Simulation summary

## ZnCd3S4 (P-43m)
DFT-PBEsol results
compression modulus: 66 GPa

## Al3 Co1 Rh2 (P-3m1, no. 164)
PET-OMAD-S (machine-learned potential) results
compression modulus: 188 GPa

## Bi1 K1 Sn1 (P63mc, no. 186)
DFT (LDA) results
compression modulus: 24 GPa

## Ag2 I4 In1 Tl1 (I422, no. 97)
PET-OMAD-S (machine-learned potential) results
compression modulus: 22 GPa

## C1 Lu3 Pb1 (Pm-3m, no. 221)
DFT-PBEsol results
compression modulus: 91 GPa

## orthorhombic PbO
r²SCAN+rVV10 results
compression modulus: 29 GPa
experimental value: bulk modulus 23 GPa (massicot (β-PbO), 298 K, isothermal)

## c-BN, -1% biaxial strain in the (111) plane
DFT-PBEsol results
compression modulus: 412 GPa
experimental value: unstrained BN (zinc blende, F-43m): bulk modulus 400 GPa (300 K, adiabatic, derived from elastic constants)

## Au1 Pb2 Rb3 Sn2 (Pmmn, no. 59)
r²SCAN+rVV10 results
compression modulus: 17 GPa

## rock-salt KI
DFT-PBEsol results
compression modulus: 13 GPa
experimental value: bulk modulus 11.7 GPa (rocksalt, 293 K)

## Ta1 W3 (Cmmm, no. 65)
EAM (force field) results
compression modulus: 277 GPa

## Al3 F13 Rb2 Tl2 (C2/m, no. 12)
r²SCAN+rVV10 results
compression modulus: 46 GPa

## Ag3 Rh1 (P-6m2, no. 187)
PET-OMat-S (machine-learned potential) results
compression modulus: 117 GPa

## Re2Ni2OsIr (P21/m)
DFT (r2SCAN) results
compression modulus: 336 GPa

## Ba2TiSi2O8 (P4bm)
DFT (r2SCAN) results
compression modulus: 90 GPa
experimental value: bulk modulus 56.9 GPa (fresnoite, single crystal, 298 K, adiabatic)

## Al1 N4 Sc1 Y2 (P-42m, no. 111)
DFT-PBE results
compression modulus: 130 GPa

## spinel Li2MoO4
PET-OMAD-S (machine-learned potential) results
compression modulus: 80 GPa

## Mo1 Sn4 Ti1 (I4/mcm, no. 140)
DFT (r2SCAN) results
compression modulus: 105 GPa

## Cd1 Hg1 Se2 (P-4m2, no. 115)
DFT-PBEsol results
compression modulus: 52 GPa

## IrPtCo2Si4 (Pm), 1 + 1 superlattice
MACE-MPA-0 (machine-learned potential) results
compression modulus: 186 GPa

## B2 TaMo
DFT-PBE results
compression modulus: 230 GPa

## Cd3 Te4 Zn1 (P-43m, no. 215)
DFT-PBEsol results
compression modulus: 44 GPa

## F1 I3 Rb4 (Pm-3m, no. 221)
PET-OMAD-S (machine-learned potential) results
compression modulus: 12 GPa

## C2 Co1 Fe1 Lu2 (Pmmm, no. 47)
PET-OMat-S (machine-learned potential) results
compression modulus: 140 GPa

## B2 YZn (Pm-3m, no. 221)
DFT-PBEsol results
compression modulus: 66 GPa
experimental value: bulk modulus 64.2 GPa (single crystal, from single-crystal elastic constants)

## Re1 V2 (P-3m1, no. 164)
DFT (r2SCAN) results
compression modulus: 268 GPa

## Heusler Co2TaGa
DFT (r2SCAN) results
compression modulus: 219 GPa

## Ga1 Nb1 Si1 (P3212, no. 153)
DFT (r2SCAN) results
compression modulus: 155 GPa

## RbPbIO6 (P6322)
r²SCAN+rVV10 results
compression modulus: 50 GPa

## YPtAs (P63/mmc)
DFT (r2SCAN) results
compression modulus: 122 GPa

## C3 Nb2 Ta1 (P-3m1, no. 164)
DFT-PBEsol results
compression modulus: 328 GPa

## Ca1 P2 Ru2 (I4/mmm, no. 139)
DFT (r2SCAN) results
compression modulus: 104 GPa

## Bi1 Cs1 O2 (Pbcm, no. 57)
r²SCAN+rVV10 results
compression modulus: 17 GPa